DFT results

Formula & Symmetry & Method & Result & measured \\
\hline
AuYLaSi$_3$ & Fmmm, No. 69 & DFT-r2SCAN & unscreened plasma energy of free electrons 2.58 eV; least unscreened plasma energy over polarisations 2.32 eV; lowest plasmon 14.70 eV; sunlight absorbed by an opaque piece 49 %; daylight through a 10 nm film 23 %; width of hyperbolic range 0.00 eV & - \\
Sr3Pt2P4 & C2/m & DFT-r2SCAN & unscreened plasma energy of free electrons 3.50 eV; least unscreened plasma energy over polarisations 1.73 eV; lowest plasmon 14.89 eV; sunlight absorbed by an opaque piece 60 %; daylight through a 10 nm film 38 %; width of hyperbolic range 0.37 eV & - \\
HfPd7As2 & I4/mmm & DFT-r2SCAN & unscreened plasma energy of free electrons 3.83 eV; least unscreened plasma energy over polarisations 3.20 eV; sunlight absorbed by an opaque piece 45 %; daylight through a 10 nm film 19 %; width of hyperbolic range 0.00 eV; mean interband ε2 from 800 to 2500 nm 20 & - \\
GaMg$_2$Ge & P2$_1$/m, No. 11 & DFT-r2SCAN & unscreened plasma energy of free electrons 4.92 eV; least unscreened plasma energy over polarisations 3.85 eV; lowest plasmon 14.02 eV; sunlight absorbed by an opaque piece 46 %; daylight through a 10 nm film 14 %; width of hyperbolic range 0.10 eV & - \\
CuZr$_2$As & Amm2, No. 38 & DFT-r2SCAN & unscreened plasma energy of free electrons 3.81 eV; least unscreened plasma energy over polarisations 3.14 eV; lowest plasmon 17.33 eV; sunlight absorbed by an opaque piece 52 %; daylight through a 10 nm film 27 %; width of hyperbolic range 0.00 eV & - \\
YNi2B2C & I4/mmm & DFT-r2SCAN & unscreened plasma energy of free electrons 4.70 eV; least unscreened plasma energy over polarisations 4.34 eV; lowest plasmon 15.92 eV; sunlight absorbed by an opaque piece 45 %; daylight through a 10 nm film 25 %; width of hyperbolic range 0.00 eV & plasma energy = 4.25 eV (by reflectance and electron energy loss) \\
SnInMg$_2$Ba & P4/nmm, No. 129 & DFT-r2SCAN & unscreened plasma energy of free electrons 3.89 eV; least unscreened plasma energy over polarisations 1.17 eV; lowest plasmon 10.84 eV; sunlight absorbed by an opaque piece 48 %; daylight through a 10 nm film 24 %; width of hyperbolic range 0.42 eV & - \\
Cu$_4$La & I4/mmm, No. 139 & DFT-r2SCAN & unscreened plasma energy of free electrons 5.39 eV; least unscreened plasma energy over polarisations 5.10 eV; lowest plasmon 11.59 eV; plasmonic quality −ε1/ε2 at 633 nm 0.45; sunlight absorbed by an opaque piece 33 %; daylight through a 10 nm film 31 % & - \\
TiPd2Pt & P4/mmm & DFT-r2SCAN & unscreened plasma energy of free electrons 2.65 eV; least unscreened plasma energy over polarisations 2.54 eV; lowest plasmon 21.68 eV; sunlight absorbed by an opaque piece 37 %; daylight through a 10 nm film 8 %; width of hyperbolic range 0.00 eV & - \\
Pd$_5$NaAs$_2$ & Immm, No. 71 & DFT-r2SCAN & unscreened plasma energy of free electrons 3.61 eV; least unscreened plasma energy over polarisations 2.90 eV; lowest plasmon 14.60 eV; plasmonic quality −ε1/ε2 at 633 nm 0.24; sunlight absorbed by an opaque piece 42 %; daylight through a 10 nm film 32 % & - \\
Bi$_5$ZnBa$_2$ & I4mm, No. 107 & r2SCAN+rVV10 & unscreened plasma energy of free electrons 4.55 eV; least unscreened plasma energy over polarisations 3.47 eV; lowest plasmon 10.26 eV; plasmonic quality −ε1/ε2 at 633 nm 1.0; sunlight absorbed by an opaque piece 33 %; daylight through a 10 nm film 36 % & - \\
Ga$_3$Mn$_3$V$_2$ & Immm, No. 71 & DFT-r2SCAN & unscreened plasma energy of free electrons 2.62 eV; least unscreened plasma energy over polarisations 1.00 eV; lowest plasmon 17.23 eV; sunlight absorbed by an opaque piece 46 %; daylight through a 10 nm film 17 %; width of hyperbolic range 0.00 eV & - \\